When w-AlN (at p = 20 GPa) is calculated with LDA, the Hill shear modulus is 121.7 GPa, the modulus of elasticity (Hill average) is 319.7 GPa, the second-order elastic constant C11 is 471.5 GPa, the second-order elastic constant C12 is 226.8 GPa and the second-order elastic constant C13 is 191.9 GPa. Experimentally, AlN (P63mc) at ambient pressure has a shear modulus of 130 GPa (polycrystal, ultrasonic), a Young's modulus of 350 GPa (typical value), a C11 of 410 GPa and a C13 of 100 GPa. Experimentally, AlN (wurtzite, P63mc) at ambient pressure has a C12 of 140 GPa (300 K). We ran LDA on Sn3SiO8 [Immm] and found that its V/N is 10.8 Å³/atom. We ran r2SCAN on cubic Tb3SnN [Pm-3m] and found that its E_f is -1.21 eV/atom. We ran r2SCAN, averaged at 300 K on PbInIBr2 [P-1] and found that its mean hole effective mass mh* is 0.87 m₀. When Ca2Mg2ZrN4 [R-3m] is calculated with PBEsol, the net magnetic moment μ is 0.00 Bohr magnetons per atom. We ran r2SCAN on La3Bi2Sb [P-3m1] and found that its V/N is 36.4 Å³/atom. When a nanosheet of monoclinic Hf3ZrS8 [P2/m] (thickness 1 layer) is calculated with rev-vdW-DF2, the cleavage energy is 0.42 J m-2. We ran PBEsol on tetragonal LiBeSb [P4/nmm] and found that its E_f is -0.23 eV/atom.